crystal  symmetry  system  measured  method  remark  result
PrSbTe  P4/nmm  -  -  r2SCAN+rVV10  -  density 7.12 g/cm³; energy above competing phases 11 meV/atom; states at Fermi level 0.17 per eV per atom
Cs3Mo2F9  R3m  -  -  r2SCAN+U  -  density 4.51 g/cm³
TiTaRhAl  P4mm  -  -  PET-MAD-S 1.6 (machine-learned potential)  -  elastic constant C44 83.22 GPa; Poisson's ratio (Hill average) 0.337; longitudinal speed of sound in a polycrystal 5.015 km/s; transverse speed of sound in a polycrystal 2.487 km/s; elastic Debye temperature 332.9 K
Th2Pd3Ge4  Amm2  -  -  r2SCAN  -  energy of formation -0.80 eV/atom
TiTaNb2C4  P4/mmm  -  -  PBEsol  without LO-TO splitting  top optical phonon 618 cm-1
epsilon-titanium hydride  -  P = 7.5 GPa  TiH2 (Fm-3m) at ambient pressure: resistivity 71 μΩ cm (polycrystal, 298 K, AC impedance at 10 Hz)  PBEsol  doubtful  phonon-limited resistivity at 300 K 18.2 μΩ cm
TiNiP  Pnma  -  -  PBEsol  -  volume 12.1 Å³/atom
K3TmU3O12  R-3m  temperature: 300  -  r2SCAN  -  lattice thermal conductivity in its best direction at 300 K by the Boltzmann equation in r2SCAN 3.25 W/(m K); mean lattice thermal conductivity with one isotope of each element at 300 K by the Boltzmann equation in r2SCAN 3.01 W/(m K); share of the heat-carrying phonons' scattering that is by four-phonon collisions at 300 K by the Boltzmann equation in r2SCAN 18 %; free path beyond which half of the heat is carried at 300 K by the Boltzmann equation in r2SCAN 10.5 nm
Ta2CoRu  Fm-3m  -  -  r2SCAN  -  density 14.25 g/cm³; cohesive energy 6.97 eV/atom; states at Fermi level 0.66 per eV per atom
rock-salt titanium nitride  -  -  volume 9.51 Å³/atom (diffraction)  PET-MAD-S 1.6 (machine-learned potential)  -  volume 9.5 Å³/atom
PN2  Pa-3  -  -  PBE  -  net moment 0.00 μB/atom
Li3TmZn5  P-3m1  -  -  r2SCAN  -  mean linear thermal expansion at 300 K in the full quasi-harmonic approximation by r2SCAN 25.3 10⁻⁶/K; share of the positive part of the expansion at 300 K that modes with a negative Grüneisen parameter cancel, by r2SCAN 0.0 %; product of Young's modulus and the square of r2SCAN's mean linear expansion at 300 K 40.3 J/(m³ K²)
Mg2Pd5Hg2Cd  P4/mmm  -  -  r2SCAN  -  theoretical band gap 0.00 eV
AuCu3-type YIn3  Pm-3m  -  -  r2SCAN  -  density of states within about 0.2 eV of the Fermi level 0.449 states/eV per atom
Pb4SSe2Te  Pmm2  neutral Te on the S site (Te(S)), 32-atom host supercell  -  optB88-vdW  -  theoretical widest gap near the Fermi level 0.520 eV; theoretical gap between filled and empty levels 0.520 eV
KNH2  P21/m  -  density 1.62 g/cm³  r2SCAN+rVV10  -  density 1.80 g/cm³; energy above competing phases -104 meV/atom; cohesive energy 3.05 eV/atom